| Compound | Space group | Case | Functional | Remark | Result | measured |
|---|---|---|---|---|---|---|
| CrB<sub>2</sub> | R-3m, #166 | +1.2% equibiaxial strain in (10-10) | PBEsol+DMFT | - | Sommerfeld coefficient γ 3.624 mJ/(mol K²) | CrB2 (P6/mmm): Sommerfeld coefficient = 12.99 mJ/(mol K²) (at a low temperature, from the heat capacity, on a single crystal) |
| InGa<sub>2</sub> | Imma, #74 | - | r2SCAN | - | atomisation energy per atom 2.63 eV atom⁻¹; DOS at the Fermi level 0.41 per eV per atom; bare Sommerfeld coefficient 2.88 mJ/(mol K²); crystallographic density D<sub>x</sub> 6.66 g/cm^3 | - |
| La<sub>3</sub>MnGa<sub>3</sub> | C2/m, #12 | - | r2SCAN | - | E<sub>hull</sub> 19 meV per atom; atomisation energy per atom 3.94 eV atom⁻¹; DOS at the Fermi level 0.66 per eV per atom; bare Sommerfeld coefficient 10.85 mJ/(mol K²); crystallographic density D<sub>x</sub> 6.25 g/cm^3 | - |
| BiTiSe<sub>2</sub> | C2/c, #15 | - | r2SCAN | - | E<sub>hull</sub> 69 meV per atom; atomisation energy per atom 3.91 eV atom⁻¹; DOS at the Fermi level 0.46 per eV per atom; bare Sommerfeld coefficient 4.32 mJ/(mol K²); crystallographic density D<sub>x</sub> 6.92 g/cm^3; formation energy per atom including spin-orbit coupling -0.910 eV atom⁻¹ | - |
| B2 BeTi | - | - | PBEsol | doubtful: differences from other cells or methods may come from unequal k-meshes, smearings or other settings | C<sub>P</sub>(T = 300 K) 39.14 J/(mol K); 298.15 K entropy 37.36 J/(mol K) | - |
| L21 Rh<sub>2</sub>CuSn | - | - | r2SCAN | - | lowest optical phonon frequency at Γ (imaginary shown as negative) 171.4 cm-1; orientation-averaged linear thermal expansion coefficient α<sub>L</sub>(300 K) 9.899 ×10⁻⁶ K⁻¹; mode-averaged Grüneisen parameter at T = 300 K 2.178; C<sub>P</sub>(T = 300 K) 97.64 J/(mol K); 298.15 K entropy 136.64 J/(mol K) | - |
| La<sub>2</sub>NiAuN | P4/mmm, #123 | - | r2SCAN | - | E<sub>hull</sub> 108 meV per atom; atomisation energy per atom 5.03 eV atom⁻¹; DOS at the Fermi level 0.77 per eV per atom; bare Sommerfeld coefficient 9.00 mJ/(mol K²); crystallographic density D<sub>x</sub> 8.90 g/cm^3; formation energy per atom including spin-orbit coupling -0.900 eV atom⁻¹ | - |
| CrSnVO6 | P42nm | - | r2SCAN+U | - | phonon entropy at 50 K 5.4 J/(mol K); phonon entropy at 100 K 27.0 J/(mol K); phonon entropy at 200 K 87.3 J/(mol K); phonon entropy at 298 K 144.9 J/(mol K); phonon entropy at 600 K 276.3 J/(mol K); phonon entropy at 1000 K 385.2 J/(mol K) | - |
| LaCoSn2Bi | P4/mmm | - | r2SCAN+rVV10 | - | E<sub>hull</sub> 113 meV per atom; atomisation energy per atom 4.15 eV atom⁻¹; DOS at the Fermi level 0.58 per eV per atom; bare Sommerfeld coefficient 6.85 mJ/(mol K²); crystallographic density D<sub>x</sub> 8.51 g/cm^3; formation energy per atom including spin-orbit coupling -0.406 eV atom⁻¹ | - |
| CaY<sub>2</sub>Si<sub>2</sub> | P4/mbm, #127 | - | r2SCAN | - | E<sub>hull</sub> 31 meV per atom; atomisation energy per atom 4.65 eV atom⁻¹; DOS at the Fermi level 0.34 per eV per atom; bare Sommerfeld coefficient 4.05 mJ/(mol K²); crystallographic density D<sub>x</sub> 3.76 g/cm^3 | - |
| HfCrP | - | slab cut parallel to the (001) plane, ~8 Å thick, outermost Hf replaced by Nb | PBEsol+DMFT | - | Sommerfeld coefficient γ 10.884 mJ/(mol K²) | - |
| ZnIn<sub>2</sub>SnSb<sub>4</sub> | I-42m, #121 | - | r2SCAN+rVV10 | - | C<sub>V</sub> at 50 K 88.0 J/(mol K); C<sub>V</sub> at 100 K 150.4 J/(mol K); C<sub>V</sub> at 200 K 184.8 J/(mol K); C<sub>V</sub> at 298 K 192.8 J/(mol K); C<sub>V</sub> at 600 K 197.6 J/(mol K); C<sub>V</sub> at 1000 K 199.2 J/(mol K) | - |
| CuCdAlS<sub>3</sub> | Cm, #8 | - | r2SCAN | - | phonon entropy at 50 K 24.0 J/(mol K); phonon entropy at 100 K 63.0 J/(mol K); phonon entropy at 200 K 130.8 J/(mol K); phonon entropy at 298 K 180.6 J/(mol K); phonon entropy at 600 K 279.0 J/(mol K); phonon entropy at 1000 K 354.0 J/(mol K) | - |
| Ti<sub>4</sub>SiC<sub>2</sub>As | P-6m2, #187 | - | r2SCAN | - | E<sub>hull</sub> 36 meV per atom; atomisation energy per atom 6.11 eV atom⁻¹; DOS at the Fermi level 0.35 per eV per atom; bare Sommerfeld coefficient 6.64 mJ/(mol K²); crystallographic density D<sub>x</sub> 5.05 g/cm^3 | - |
| LaGaTe<sub>2</sub> | P2<sub>1</sub>/m, #11 | - | r2SCAN+rVV10 | - | phonon entropy at 50 K 32.4 J/(mol K); phonon entropy at 100 K 81.2 J/(mol K); phonon entropy at 200 K 143.6 J/(mol K); phonon entropy at 298 K 182.4 J/(mol K); phonon entropy at 600 K 251.2 J/(mol K); phonon entropy at 1000 K 302.0 J/(mol K) | - |
| La<sub>5</sub>Sn<sub>3</sub>Se | P6<sub>3</sub>/mcm, #193 | - | r2SCAN | - | E<sub>hull</sub> 0.0 meV per atom; atomisation energy per atom 4.79 eV atom⁻¹; DOS at the Fermi level 0.47 per eV per atom; bare Sommerfeld coefficient 9.90 mJ/(mol K²); crystallographic density D<sub>x</sub> 6.46 g/cm^3; formation energy per atom including spin-orbit coupling -1.238 eV atom⁻¹ | - |
| ScAs<sub>3</sub>O<sub>9</sub> | Cc, #9 | - | r2SCAN | - | C<sub>V</sub> at 50 K 42 J/(mol K); C<sub>V</sub> at 100 K 104 J/(mol K); C<sub>V</sub> at 200 K 186 J/(mol K); C<sub>V</sub> at 298 K 231 J/(mol K); C<sub>V</sub> at 600 K 290 J/(mol K); C<sub>V</sub> at 1000 K 311 J/(mol K) | - |
| Sc<sub>6</sub>Sb<sub>2</sub>Te<sub>3</sub>Se | C2/m, #12 | - | r2SCAN | - | E<sub>hull</sub> 49 meV per atom; atomisation energy per atom 4.55 eV atom⁻¹; DOS at the Fermi level 0.48 per eV per atom; bare Sommerfeld coefficient 13.7 mJ/(mol K²); crystallographic density D<sub>x</sub> 5.47 g/cm^3; formation energy per atom including spin-orbit coupling -1.329 eV atom⁻¹ | - |
| FeZnAl | Fmm2, #42 | - | PBEsol+DMFT | - | Sommerfeld coefficient γ 11.688 mJ/(mol K²) | - |
| Y<sub>2</sub>MgRh<sub>3</sub> | P-3m1, #164 | - | r2SCAN | - | E<sub>hull</sub> 0.0 meV per atom; atomisation energy per atom 5.15 eV atom⁻¹; DOS at the Fermi level 0.30 per eV per atom; bare Sommerfeld coefficient 4.32 mJ/(mol K²); crystallographic density D<sub>x</sub> 7.74 g/cm^3 | - |
| CoThBr | P-3m1, #164 | - | r2SCAN+rVV10 | - | E<sub>hull</sub> 0.0 meV per atom; atomisation energy per atom 5.22 eV atom⁻¹; DOS at the Fermi level 0.20 per eV per atom; bare Sommerfeld coefficient 1.44 mJ/(mol K²); crystallographic density D<sub>x</sub> 8.26 g/cm^3; formation energy per atom including spin-orbit coupling -0.949 eV atom⁻¹ | - |
| AgZn<sub>2</sub>In<sub>2</sub> | P4/mbm, #127 | - | r2SCAN | - | E<sub>hull</sub> 115 meV per atom; atomisation energy per atom 2.05 eV atom⁻¹; DOS at the Fermi level 0.30 per eV per atom; bare Sommerfeld coefficient 3.55 mJ/(mol K²); crystallographic density D<sub>x</sub> 7.85 g/cm^3 | - |
| Si<sub>60</sub>C<sub>40</sub> glass (2.417 g/cm3) | - | - | r2SCAN+rVV10 | a learned potential made the glass | vibrational entropy (300 K) 1.59 k_B per atom; ZPE 88.0 meV per atom | - |
| Na<sub>4</sub>Ag<sub>2</sub>AsP | Amm2, #38 | - | r2SCAN | - | phonon entropy at 50 K 40.8 J/(mol K); phonon entropy at 100 K 117.6 J/(mol K); phonon entropy at 200 K 232.0 J/(mol K); phonon entropy at 298 K 306.4 J/(mol K); phonon entropy at 600 K 443.2 J/(mol K); phonon entropy at 1000 K 544.0 J/(mol K) | - |
| NiPdAs | Pnma | - | r2SCAN | - | E<sub>hull</sub> 0.0 meV per atom; atomisation energy per atom 4.21 eV atom⁻¹; DOS at the Fermi level 0.57 per eV per atom; bare Sommerfeld coefficient 4.02 mJ/(mol K²); crystallographic density D<sub>x</sub> 9.43 g/cm^3 | NiPdAs (majakite): density = 10.42 g/cm³ (X-ray density) |
| Cu<sub>4</sub>Au<sub>4</sub>In | I4/m, #87 | - | r2SCAN | - | E<sub>hull</sub> 63 meV per atom; atomisation energy per atom 3.56 eV atom⁻¹; DOS at the Fermi level 0.22 per eV per atom; bare Sommerfeld coefficient 4.68 mJ/(mol K²); crystallographic density D<sub>x</sub> 13.71 g/cm^3; formation energy per atom including spin-orbit coupling -0.047 eV atom⁻¹ | - |
| Heusler LiNi<sub>2</sub>Ge | - | - | r2SCAN | - | E<sub>hull</sub> 6 meV per atom; atomisation energy per atom 4.01 eV atom⁻¹; DOS at the Fermi level 0.59 per eV per atom; bare Sommerfeld coefficient 5.56 mJ/(mol K²); crystallographic density D<sub>x</sub> 7.38 g/cm^3 | - |
| Ni3Rh2Ir2 | C2/m | - | r2SCAN | - | E<sub>hull</sub> 36 meV per atom; atomisation energy per atom 5.56 eV atom⁻¹; DOS at the Fermi level 1.10 per eV per atom; bare Sommerfeld coefficient 18.20 mJ/(mol K²); crystallographic density D<sub>x</sub> 14.41 g/cm^3; formation energy per atom including spin-orbit coupling 0.010 eV atom⁻¹ | - |
| ScTiPtGa | P4mm, #99 | - | PBEsol+DMFT | - | Sommerfeld coefficient γ 9.472 mJ/(mol K²) | - |
| Ni2Zn3Si | Fd-3m | - | r2SCAN | - | E<sub>hull</sub> 0.0 meV per atom; atomisation energy per atom 3.39 eV atom⁻¹; DOS at the Fermi level 0.28 per eV per atom; bare Sommerfeld coefficient 3.90 mJ/(mol K²); crystallographic density D<sub>x</sub> 7.64 g/cm^3 | - |
| Zr<sub>2</sub>WSi<sub>2</sub> | P4/mbm, #127 | - | r2SCAN | - | E<sub>hull</sub> 27 meV per atom; atomisation energy per atom 6.51 eV atom⁻¹; DOS at the Fermi level 0.28 per eV per atom; bare Sommerfeld coefficient 3.35 mJ/(mol K²); crystallographic density D<sub>x</sub> 8.24 g/cm^3; formation energy per atom including spin-orbit coupling -0.770 eV atom⁻¹ | - |
| HfRhCoGa | F-43m, #216 | [110], [001] shear strain component = +3.6% | PBEsol+DMFT | - | Sommerfeld coefficient γ 20.540 mJ/(mol K²) | - |